Calculated properties

[DFT-r2SCAN] CaRhSi (P4/nmm): density = 4.85 g/cm³, energy above competing phases = 12 meV/atom, cohesive energy = 4.96 eV/atom, states at Fermi level = 0.45 per eV per atom
[DFT-PBE] CeEuAl₂O₆ (P4/mmm, No. 123): largest atomic moment = 6.43 μB, magnetisation = 0.76 T, size of the spin polarisation at Fermi level = 100 %, lead of parallel spins over the best other order = 6 meV per magnetic atom
[DFT-r2SCAN] Sr₂PCl (I4₁/amd, No. 141): density = 3.37 g/cm³, energy above competing phases = -44 meV/atom, cohesive energy = 4.03 eV/atom
[DFT-r2SCAN] MgOsF₆ (R3̄, No. 148): largest atomic moment = 1.03 μB, magnetisation = 0.23 T, lead of parallel spins over the best other order = 0.0 meV per magnetic atom
[PBE+D4] In (I4/mmm), +1.5% biaxial strain in the (110) plane (remark: doubtful): energy relative to the unstrained cell = 0.837 meV/atom
[DFT-r2SCAN] Ca (Pm3̄n, No. 223): density = 1.54 g/cm³, cohesive energy = 2.04 eV/atom, states at Fermi level = 0.886 per eV per atom [experiment: Ca (Fm-3m): density 1.6 g/cm³ (298 K), cohesive energy 178 kJ/mol]
[DFT-PBEsol] sphalerite (ZnS), uniaxial strain ε = -2.4% along [111]: theoretical band gap = 2.02 eV [experiment: unstrained ZnS (sphalerite, F-43m): band gap 3.54 eV (298 K)]
[DFT-r2SCAN] CsY3Zn4Te2 (P-6m2): root-mean-square Fermi velocity = 3.58 10⁵ m/s, ratio of the middle to the lowest plasma frequency = 4.7
[r2SCAN+U] βI-Li₂CoSiO₄: largest atomic moment = 2.50 μB, magnetisation = 0.00 T, lead of parallel spins over the best other order = -5 meV per magnetic atom
[DFT-r2SCAN] half-Heusler TiPtSn: density = 10.14 g/cm³, energy above competing phases = -260 meV/atom, cohesive energy = 5.48 eV/atom
[the Bethe-Salpeter equation (on r2SCAN's bands)] ordered Rb₀.₅Li₁.₅S (C2/m, No. 12), gap: G0W0: height of the lowest singlet exciton above the lowest triplet = 134.3 meV
[DFT-r2SCAN] Nb3Mn8Al5 (I4/mmm): volume = 14.8 Å³ per atom
[DFT-r2SCAN] Mg₂AlSi₃ (P4/mmm, No. 123): share of sunlight that a flat surface absorbs = 19 %, plasmonic quality −ε1/ε2 at 250 nm = 2.52, reflectance at 250 nm = 81 %, transmittance of daylight through a film 10 nm thick = 24 %
[DFT-r2SCAN] Pr₂AlRhO₆ (R3̄, No. 148): bulk modulus = 202 GPa
[SCAN] ordered Sn₀.₁₂₅Si₀.₈₇₅ (P3m1, No. 156): volume = 21.6 Å³ per atom
[DFT-r2SCAN] rock salt CsCl (Fm3̄m, No. 225): volume = 43.0 Å³ per atom [experiment: volume 43.24 Å³/atom (diffraction)]